Simulation summary

1. cubic sodium chlorate: DFT (r2SCAN) atomic volume 14.0 A^3/atom [expt.: volume = 14.12 Å³/atom (diffraction)]
2. MoO3·H2O in No. 8: r2SCAN+rVV10 atomic volume 10.7 A^3/atom
3. Cu3RbS2 in No. 12: DFT (r2SCAN) atomic volume 18.6 A^3/atom
4. erbium tribromide in No. 148: vdW-DF3-opt2 atomic volume 32.8 A^3/atom
5. dyscrasite (Ag3Sb) in No. 25: DFT (r2SCAN) atomic volume 19.7 A^3/atom [expt.: volume = 18.69 Å³/atom (diffraction)]
6. cubic barium difluoride in No. 225: DFT (PBEsol) atomic volume 19.2 A^3/atom [expt.: volume = 19.86 Å³/atom (diffraction)]
7. magnesium germanium nitride in No. 160, biaxial ε∥ = +2.4%, (0001) plane: PET-MAD-S 1.6 (machine-learned potential) atomic volume 12.4 A^3/atom
8. zinc-blende boron monoarsenide, biaxial ε∥ = -1.6%, (111) plane: BLYP atomic volume 14.1 A^3/atom [expt.: unstrained BAs (F-43m): volume = 13.63 Å³/atom (diffraction)]
9. SiSn in No. 166: PET-OMAD-S (machine-learned potential) atomic volume 26.5 A^3/atom
10. NiAs-type titanium monosulphide: DFT (r2SCAN) atomic volume 14.8 A^3/atom [expt.: volume = 15.18 Å³/atom (diffraction)]
11. RePdP6 in C2/m: DFT (r2SCAN) atomic volume 16.9 A^3/atom
12. InLi5O4 in No. 69: DFT (r2SCAN) atomic volume 10.2 A^3/atom